Computed values

| Formula | Space group | experiment | Functional | Result |
|---|---|---|---|---|
| C$_{12}$H$_8$FeN$_4$S$_2$ | C2/c | - | r2SCAN+rVV10 | elastic shear modulus 12.8 GPa; modulus of elasticity in tension 33.0 GPa; Poisson ratio (ν) 0.29; density 1.79 g/cm³; bulk modulus 12.6 GPa; Ranganathan–Ostoja-Starzewski anisotropy index 23 |
| Sr2Rh3IrGa4 | P-4m2 | - | r²SCAN | elastic shear modulus 36.3 GPa; modulus of elasticity in tension 97.8 GPa; Poisson ratio (ν) 0.35; density 8.34 g/cm³; bulk modulus 108 GPa; Ranganathan–Ostoja-Starzewski anisotropy index 0.20 |
| Ag3BiF6 | P21/c | - | r²SCAN | elastic shear modulus 7.2 GPa; modulus of elasticity in tension 20.5 GPa; Poisson ratio (ν) 0.43; density 6.74 g/cm³; bulk modulus 37.4 GPa; Ranganathan–Ostoja-Starzewski anisotropy index 1.9 |
| LuSbS3 | P21/m | - | r2SCAN+D4 | elastic shear modulus 18 GPa; modulus of elasticity in tension 46 GPa |
| wurtzite boron nitride | - | density = 3.47 g/cm³ (wurtzite, calculated from X-ray data), bulk modulus = 400 GPa (wurtzite, 300 K); BN (cubic, F-43m): Poisson's ratio = 0.12 (polycrystal, 298 K); BN (zincblende, F-43m): shear modulus = 410 GPa (ceramic, resonance ultrasound spectroscopy with micromechanics correction); BN (α, P63/mmc): Young's modulus = 33.73 GPa (ceramic, 298 K, hot-pressed, perpendicular to pressing direction) | r²SCAN | elastic shear modulus 405 GPa; modulus of elasticity in tension 903 GPa; Poisson ratio (ν) 0.12; density 3.49 g/cm³; bulk modulus 392 GPa; Ranganathan–Ostoja-Starzewski anisotropy index 0.09 |
| Mo$_2$Mn$_3$Si | R$\bar{3}$m | - | r²SCAN | elastic shear modulus 126 GPa; modulus of elasticity in tension 304 GPa; Poisson ratio (ν) 0.20; density 8.09 g/cm³; bulk modulus 171 GPa; Ranganathan–Ostoja-Starzewski anisotropy index 0.04 |
| Hf$_2$Ni$_7$ | C2/m | - | r²SCAN | elastic shear modulus 85 GPa; modulus of elasticity in tension 226 GPa |
| AgCuIn$_2$Te$_4$ | I$\bar{4}$2m | - | r2SCAN+rVV10 | elastic shear modulus 17 GPa; modulus of elasticity in tension 46 GPa |